Simulation summary

formula & symmetry & system & expt. & theory & remark & E_vac − E_VBM [eV] \\
\hline
monoclinic C₁₆H₁₄CaN₂O₄(110) surface & C2/c & half a layer of H termination above H, from the bulk band edges & - & r2SCAN+rVV10 & - & 5.58 \\
Bi2NiMnO6 & P21/c & (010) surface, ending in O over O, from the bulk band edges & - & r2SCAN+U & - & 5.77 \\
monoclinic AuIn₅Te₈(001) surface & C2 & InTe₂ termination above Te, from the bulk band edges & - & r2SCAN+rVV10 & - & 4.79 \\
ternary skutterudite Rh2Ge3Se3 & R-3 & (11-20) surface, ending in Ge2Se2 over Rh4Ge2Se2, from the bulk band edges & - & r²SCAN & - & 4.81 \\
spinel ZnSc₂S₄(111) surface & - & half a layer of Sc termination above Zn, from the bulk band edges & - & r²SCAN & - & 4.84 \\
scheelite-type scandium vanadate(101) surface & - & ScO termination above O, from the bulk band edges & - & r²SCAN & - & 6.78 \\
chalcopyrite copper indium telluride(101) surface & - & Cu termination above Te, from the bulk band edges & - & HSE & - & 5.17 \\
orthorhombic Ba₂SrO₃(102) surface & Fddd & BaSrO₂ termination above Ba₂O₂, from the bulk band edges & - & HSE & - & 3.91 \\
SmBO3 & P-1 & (100) surface, ending in 2 O over Sm, from the bulk band edges & - & HSE & 4f levels left out & 6.74 \\
SnGe2 & Cmcm & (001) surface, 3.4 Å film, hydrogen-capped & - & HSE & - & 4.58 \\
cubic Yb₂MgS₄(111) surface & Fd3̄m & half a layer of Yb termination above Mg, from the bulk band edges & - & r²SCAN & - & 5.02 \\
NaMnF4 & P21/c & (10-1) surface, ending in F over F and NaMn, from the bulk band edges & - & HSE & - & 8.64 \\
monoclinic magnesium tetraphosphide(001) surface & P2₁/c & half a layer of P termination above 2 P, from the bulk band edges & - & HSE & - & 5.68 \\
hexagonal KCuSe(112̄0) surface & P6₃/mmc & 6.2 Å thick layer & - & GGA-PBEsol & - & 4.21 \\
BiMg2VO6 & Pnma & (100) surface, ending in O over O and V, from the bulk band edges & - & HSE & - & 9.05 \\
AgBSe₂ & - & sheet & - & HSE & - & 6.14 \\
monoclinic FeBi₂F₈(110) surface & C2/m & 11.5 Å thick layer & - & r2SCAN+rVV10 & - & 3.83 \\
triclinic Y₂V₂O₇(010) surface & P1̄ & O termination above YO, from the bulk band edges & - & r2SCAN+U & - & 3.84 \\
tetragonal STO(101) surface & - & half a layer of SrO₃ termination above Ti, SrO₃ and Ti, from the bulk band edges & SrTiO3 (cubic perovskite, Pm-3m): surface ionisation energy = 7.5 eV ((001) face, photoelectron spectroscopy) & r²SCAN & - & 6.17 \\
rhombohedral cadmium sulphide(101̄4) surface & R3m & Cd termination above S, from the bulk band edges & CdS (P63mc): surface ionisation energy = 7.21 eV & r2SCAN+rVV10 & - & 6.61 \\
double perovskite Ba₂MnMoO₆(110) surface & - & 2 O termination above Ba₂MnMoO₂, from the bulk band edges & - & HSE & - & 5.66 \\
trigonal potassium scandium molybdate(101̄0) surface & P3̄m1 & O (out of MoO₂) termination above MoO (out of MoO₂) and 2 O, from the bulk band edges & - & r²SCAN & - & 9.44 \\
Sr5As4 & Cmce & (001) surface, ending in 2 Sr over As, from the bulk band edges & - & r2SCAN+rVV10 & - & 2.43 \\
monoclinic AgMgNiF₆(010) surface & C2/c & Mg termination above 2 F and NiF₂, from the bulk band edges & - & HSE & - & 7.78 \\